DFT results

[AM05] CrNaO6Si2 [C2/c]: spin moment of Cr = 2.35 μB; vs measured: ordered moment 2.3 μB (for Cr)